Calculations on Bi2O6C4 (C2/m, #12) with r²SCAN+rVV10 yield a computed band gap of 2.43 eV. Calculations on HPbOI (C2/m, #12) with evGW@r²SCAN yield a computed band gap of 3.60 eV. In the lab, SrTi0.8Zr0.2O3 (alloy, Pm-3m) shows a band gap of 3.19 eV (nanostructure, UV-visible absorption onset). Calculations on Sr5ZrTi4O15 (Cmmm) with HSE yield a computed band gap of 3.48 eV. Calculations on ZnAu2MgBa (F222, #22) (ordered, space group I-4m2) with GGA-PBEsol yield a computed band gap of 0.00 eV. With r²SCAN+rVV10, we obtain for C14H15NO5S (Cc) a computed band gap of 2.93 eV. With optB88-vdW, we obtain for Ni4Pd3Fe (I4/mmm, #139) a computed band gap of 0.00 eV. With r²SCAN+rVV10, we obtain for IrTe5 (C2/m, #12) a computed band gap of 0.00 eV. With RS-DDH, we obtain for SnCs2IClBr2 (Pm, #6) a computed band gap of 2.28 eV. Calculations on Ga2Zn2O5 (R3m, #160) (under biaxial strain of +3% in the (10-10) plane) with LDA yield a computed band gap of 0.87 eV. Calculations on Nb2Zr3Ge3 (Cmcm, #63) with r²SCAN yield a computed band gap of 0.00 eV. Calculations on LiTlRuBr6 (P312) with HSE yield a computed band gap of 1.05 eV. Calculations on Zn2GeAs4 (Pnma, #62) with HSE yield a computed band gap of 0.97 eV. With HSE, we obtain for ordered In0.75Ga0.25N (R-3m, #166) a computed band gap of 1.42 eV. With HSEsol, we obtain for Cs4Sr4AsPBi2 (I4mm) a computed band gap of 1.53 eV. Calculations on TiGa6ZnCu16B8S32 (P-4, #81) with r²SCANh yield a computed band gap of 1.16 eV. Calculations on a randomly mixed alloy of Cu2HgSnTe2.5S1.5 (I-42m, #121) with HSE yield a computed band gap of 0.43 eV. Experiment gives bulk Ni0.3333TiS2 (alloy) a band gap of 0 eV (a metal, no gap). With GGA-PBEsol, we obtain for the (11-20) surface of Ti3NiS6 (R-3) (11.5 Å film) a computed band gap of 0.00 eV. With r²SCAN, we obtain for quaternary Heusler GaCoFeMn a computed band gap of 0.00 eV. With rMS-RPBEl, we obtain for ordered Hf0.25Ti0.75Al2 (Cm, #8) a computed band gap of 0.00 eV. With r²SCAN, we obtain for Ga4YLa2 (Immm, #71) a computed band gap of 0.00 eV. Calculations on AgCuB2S4 (I-4, #82) (under biaxial strain of -1.2% in the (100) plane) with GGA-PBEsol yield a computed band gap of 1.73 eV. Experiment gives Ga2AlN3 (alloy, P63mc) a band gap of 4.09 eV (film, photoluminescence peak). With HSE, we obtain for Ga2AlN3 (P3m1) (+3% uniaxial strain along [0001], other dimensions held) a computed band gap of 3.30 eV. With HSE, we obtain for Bi4In2CaSr2 (C2/m, #12) a computed band gap of 0.00 eV. With r²SCAN, we obtain for In3Au4Y (R-3m, #166) a computed band gap of 0.00 eV. With HSEsol, we obtain for Cu5Li5Na4SiTe9 (C222_1, #20) a computed band gap of 1.42 eV. In experiments on BiCsS2 (P21/c), the band gap is 1.43 eV (β, CsSbS2 type). With HSE, we obtain for β-BiCsS2 (P2_1/c, #14) a computed band gap of 2.34 eV. Calculations on C4H4N6S2 (C2/c, #15) with r²SCAN+rVV10 yield a computed band gap of 3.73 eV. With HSE06+D3(BJ), we obtain for C4H9Cl2F3O3PSSb (P2_1/c, #14) (remark: doubtful: the cell isn't fully relaxed) a computed band gap of 5.23 eV. Calculations on SrGe2VO7 (C2, #5) with HSE yield a computed band gap of 3.29 eV. With r²SCAN0, we obtain for ordered Zn0.4Cd0.2Hg0.4Se0.4Te0.6 (P1, #1) (Cm chemical order, 54% hetero-pairs) a computed band gap of 1.75 eV. With r²SCANh, we obtain for SnZrSr2O6 (Pm, #6) a computed band gap of 4.24 eV. Calculations on ZrAlAgSe4 (I-4, #82) with r²SCAN yield a computed band gap of 1.82 eV.